DFT results

HSE06 run on LiMgN (lithium magnesium nitride) (R-3m) finished: calculated minimum direct band gap = 2.73 eV [expt.: LiMgN (alloy, Fm-3m): band gap = 3.3 eV]